Crystal; Symmetry; System; measured; Method; Remark; Calculated smallest direct gap [eV]
tetragonal MgSO4; I4_1/amd, tetragonal; -; -; HSEsol; -; 7.918
hexagonal K6AsBi; P-6m2, hexagonal; -1% biaxial strain in the (10-10) plane; -; DFT (PBEsol); doubtful: the gap is so narrow that the bands may be crossed or inverted; 0.138
orthorhombic MgScNO; Pbcm, orthorhombic; at 3 GPa; -; HSE06 hybrid DFT; -; 2.760
trigonal CsRb2At3; P-3m1, trigonal; +1% biaxial strain in the (0001) plane, other dimensions held; -; HSE06 hybrid DFT; -; 3.894
zinc blende GaN; -; at 4 GPa; GaN (cubic, F-43m) at ambient pressure: band gap = 3.3 eV; DFT-LDA; -; 2.070
tetragonal Sr2PdH4; I4/mmm, tetragonal; -; -; GW (G0W0 from r2SCAN); -; 1.695
rhombohedral BaSrNCl; R3m, rhombohedral; -; -; HSE06 hybrid DFT; -; 2.553
α-cristobalite GeO2; P41212; -1.5% biaxial strain in the (100) plane, other dimensions held; unstrained GeO2 (rutile, P42/mnm): band gap = 4.68 eV (10 K, optical absorption); revM06; -; 7.640